With SevenNet-l3i5 (machine-learned potential), we obtain for GaBP2 (P-4m2, no. 115) (+3% biaxial strain in the (001) plane) a V/N of 15.5 A^3/atom.
With r2SCAN meta-GGA, we obtain for Mg3MoN4 (I-43m) a V/N of 10.1 A^3/atom.
With r2SCAN meta-GGA, we obtain for TcAs (technetium arsenide) (P-62c, no. 190) a V/N of 15.9 A^3/atom.
With r2SCAN+rVV10, we obtain for Pb3Zr2N2S2 (P3m1, no. 156) a V/N of 21.4 A^3/atom.
With HSE06 hybrid DFT, we obtain for Cu3BS3 (R3c, no. 161) a V/N of 17.2 A^3/atom.
With r2SCAN+rVV10, we obtain for CuAlCl4 (cuprous tetrachloroaluminate) (Pc, no. 7) a V/N of 23.4 A^3/atom. As measured, CuAlCl4 (Pna21) has a volume of 25.06 Å³/atom (293 K, diffraction).
With PET-MAD-S 1.6 (machine-learned potential), we obtain for rock-salt titanium(III) nitride (at 3 GPa) a V/N of 9.4 A^3/atom. When TiN (Fm-3m) at ambient pressure is measured, the volume is 9.51 Å³/atom (diffraction).
With r2SCAN meta-GGA, we obtain for YCoPH (P4/nmm, no. 129) a V/N of 13.1 A^3/atom.
With DFT (PBEsol), we obtain for NaTaN2 (R-3m) a V/N of 11.8 A^3/atom.
With r2SCAN+D3(BJ), we obtain for Ba4Te3S (Pm-3m, no. 221) a V/N of 40.9 A^3/atom.
With r2SCAN+rVV10, we obtain for NaLa2(CO3)3F (P-6m2, no. 187) a V/N of 12.0 A^3/atom.
Calculations on Cr(SO4)F (C2/c) with r2SCAN+U yield a V/N of 11.4 A^3/atom.
Calculations on CaCu2Al2 intermetallic (I4/mmm, no. 139) with DFT (PBEsol) yield a V/N of 17.4 A^3/atom.
Calculations on SrBi2 (Cmcm) with r2SCAN meta-GGA yield a V/N of 34.1 A^3/atom.
With r2SCAN meta-GGA, we obtain for B32 lithium aluminide (at 15 GPa) a V/N of 13.0 A^3/atom.
With r2SCAN meta-GGA, we obtain for SrFe2O4 (strontium iron oxide) (Ama2, no. 40) a V/N of 15.0 A^3/atom. As measured, SrFe2O4 (P21/c) has a volume of 14.32 Å³/atom (diffraction).
Calculations on CaBeSi (P63/mmc) with r2SCAN meta-GGA yield a V/N of 19.0 A^3/atom.
Calculations on Hf3CN (R-3, no. 148) with DFT (PBEsol) (remark: doubtful) yield a V/N of 13.9 A^3/atom.
Calculations on A15 Mo3Al (Pm-3n) (at 6 GPa) with MACE-MPA-0 (machine-learned potential) yield a V/N of 15.0 A^3/atom.
Calculations on ε-dititanium nitride (P42/mnm, no. 136) with r2SCAN+SOC yield a V/N of 12.3 A^3/atom. Experiment gives it a volume of 12.37 Å³/atom (diffraction).
With DFT (PBEsol), we obtain for Sr3CdO4 (strontium cadmium oxide) (Pm-3m, no. 221) a V/N of 15.9 A^3/atom.
With PBE+U, we obtain for Sr2CoAu2O6 (strontium cobalt gold oxide) (I4/mmm, no. 139) a V/N of 13.8 A^3/atom.
With DFT (PBE), we obtain for KLuHf2O6 (potassium lutetium hafnium oxide) (P21/m, no. 11) a V/N of 13.2 A^3/atom.
With r2SCAN meta-GGA, we obtain for ζ-Ta4C3 (R-3m) a V/N of 12.3 A^3/atom.
Calculations on C14 zirconium dialuminide (P63/mmc, no. 194) with r2SCAN meta-GGA yield a V/N of 17.6 A^3/atom.
Calculations on O3-NaRhO2 (-4.5% biaxial strain in the (0001) plane) with revPBE yield a V/N of 10.9 A^3/atom. When unstrained NaRhO2 (R-3m) is measured, the volume is 10.75 Å³/atom (diffraction).
With PW91, we obtain for B2 CoAl (Pm-3m) (at 10 GPa) a V/N of 11.1 A^3/atom.
Calculations on SrClF (strontium chloride fluoride) (R-3m, no. 166) with HSE06+D3 yield a V/N of 22.9 A^3/atom. As measured, SrClF (P4/nmm) has a volume of 19.74 Å³/atom (diffraction).
With rev-vdW-DF2, we obtain for RbCu2S2 (rubidium copper sulfide) (Pnnm, no. 58) a V/N of 24.9 A^3/atom.
Calculations on RuCoSi (ruthenium cobalt silicide) (F-43m, no. 216) with DFT (PBEsol) yield a V/N of 13.4 A^3/atom.
With PBE+U, we obtain for ZnGeN2 (zinc germanium dinitride) (R-3m, no. 166) (-1% biaxial strain in the (0001) plane) a V/N of 9.5 A^3/atom. In the lab, unstrained ZnGeN2 (Pna21) shows a volume of 11.40 Å³/atom (diffraction).
With r2SCAN+rVV10, we obtain for Ag3SCl (R3, no. 146) a V/N of 21.1 A^3/atom.